Calculated properties

Formula  Space group  Method  Bulk modulus [GPa]  measured
Sr3PbNiO6  R-3c  r2SCAN+U  110  -
MgCdGe  P-62m  DFT-r2SCAN  61  -
ZrTiO4  P2/c  r2SCAN+rVV10  220  ZrTiO4 (columbite-type (alpha-PbO2), disordered cations, Pbcn): bulk modulus = 144 GPa (ceramic, 300 K, high-pressure x-ray diffraction)
Zr2GeSiTe2  P-4m2  r2SCAN+rVV10  52  -
PtGaSi  P4/nmm  DFT-r2SCAN  142  -
Li2TeCl6  P-31m  r2SCAN+rVV10  17  -
Zn2Al4Si5O18  Cccm  DFT-r2SCAN  139  -
YTiO3  Cc  r2SCAN+U  145  YTiO3 (orthorhombic perovskite (GdFeO3 type), Pnma): bulk modulus = 163 GPa (295 K, synchrotron powder XRD in diamond-anvil cell)